{"formula": "ordered AgGaSe1.5S0.5", "sg": "C2", "xc": "QSGW with the vertex", "bandgap E_g (QSGW + vertex) [eV]": 2.11, "smallest direct gap in vertex-corrected quasiparticle self-consistent GW [eV]": 2.11}
{"formula": "WO2", "sg": "P63/mmc", "xc": "QSGW with the vertex", "bandgap E_g (QSGW + vertex) [eV]": 2.13, "smallest direct gap in vertex-corrected quasiparticle self-consistent GW [eV]": 2.68}
{"formula": "Li2HfTeO6", "sg": "R3", "xc": "QSGW with the vertex", "bandgap E_g (QSGW + vertex) [eV]": 6.59, "smallest direct gap in vertex-corrected quasiparticle self-consistent GW [eV]": 6.96, "experiment": "band gap 3.98 eV (powder)"}
{"formula": "Ca3CdO4", "sg": "Pm-3m", "xc": "QSGW with the vertex", "bandgap E_g (QSGW + vertex) [eV]": 3.97, "smallest direct gap in vertex-corrected quasiparticle self-consistent GW [eV]": 5.01}